Computed values

* Mg2SnGeN4 in Pmn21, point defect V(Sn), μ_i fixed by the host's decomposition phases: r²SCAN with HSE06 band edges (remark: further charges may be stable) formation energy (E_F = E_g/2) 6.17 eV
* elpasolite cesium lithium yttrium chloride in Fm-3m, free carriers (electrons): r²SCAN with spin–orbit coupling maximum S²σ/τ at room temperature 16 ×10¹⁰ W/(m K² s), maximum S²σ/τ at 600 K 32 ×10¹⁰ W/(m K² s), maximum S²σ/τ at 900 K 37 ×10¹⁰ W/(m K² s)
* ZnCdGa2O5 in R3m, 1/1 superlattice: MACE-MPA-0 (machine-learned potential) Voigt–Reuss–Hill shear modulus 31.38 GPa, modulus of elasticity (Hill average) 87.54 GPa, C11 180.7 GPa, C12 133.1 GPa, C13 95.76 GPa, C33 243.1 GPa
* InSbTe2 in R3m, p-type transport: HSE06 with spin–orbit coupling maximum S²σ/τ at room temperature 12 ×10¹⁰ W/(m K² s), maximum S²σ/τ at 600 K 35 ×10¹⁰ W/(m K² s), maximum S²σ/τ at 900 K 62 ×10¹⁰ W/(m K² s)
* Tl2InPaTe4 in P2/m: r²SCAN+rVV10 per-atom electron population of the occupied Tl(6s) states 1.9, E_F-referenced center of mass of the occupied Tl 6s partial DOS -5.39 eV, per-atom electron population of the occupied Tl(6p) states 1.1, per-atom electron population of the occupied In(5s) states 1.5, E_F-referenced center of mass of the occupied In 5s partial DOS -4.20 eV, per-atom electron population of the occupied In(5p) states 1.5
* gamma-NaAsSe2: r²SCAN+rVV10 atomic volume 25.5 Å³ per atom [expt.: volume 25.47 Å³/atom (100 K, diffraction)]
* Sr3B6O11F2 in P21, point defect V(B), 2a position with (x, y, z) = (0.1, 0.86, 0.94): r²SCAN with HSE06 band edges unpaired-spin count for q = +2 1, unpaired-spin count for q = +1 0.00, unpaired-spin count for q = 0 1, unpaired-spin count for q = -2 1, unpaired-spin count for q = -3 0.00
* Ga4NAs2Sb in I-42m, (1 0 0) surface, d_slab = 8.3 Å: r2SCAN (remark: doubtful: the cells may differ in a second way, such as a distortion that only some of them made, so their differences needn't come from the stated change) surface energy σ 1.17 J/m²
* Y2PdAu8 in Immm: r2SCAN atomic volume 19.6 Å³ per atom
* Ba2Bi2O5 in P21/c: r2SCAN Ba-projected ⟨ω_ph⟩ 97 cm-1, Bi-projected ⟨ω_ph⟩ 112 cm-1, O-projected ⟨ω_ph⟩ 322 cm-1
* GeSi2 in Imma, +0.5% uniaxial strain along [010]: r²SCAN0 calculated E_g (direct) 2.316 eV
* BaSnS2 in P21/c: r²SCAN+rVV10 shifted to the HSE06 gap calculated offset of the absorption onset above the band gap 0.22 eV, optical absorption edge at 10 μm⁻¹ (direct transitions only) 2.87 eV, optical absorption coefficient for vertical transitions at a wavelength of 589 nm 0.00 per μm, theoretical maximum power conversion efficiency of a 0.5 μm thick solar cell from direct absorption 9.7 %
* LaAuAl3 in I4mm: r2SCAN resistivity–mean free path product along the worst axis 23.4 ×10⁻¹⁶ Ω m²
* AgAuAl2O4 in P-6m2, at 600 K: r2SCAN κ_ph ∥ a 18 W/(m K), b-axis lattice thermal conductivity 18 W/(m K), κ_lat (c axis) 9.9 W/(m K)
* Ti4Mo2Au3C3 in C2/c: r2SCAN atomic volume 13.8 Å³ per atom
* HgGeSe in C2/m: r²SCAN+rVV10 enthalpy of formation -0.04 eV atom⁻¹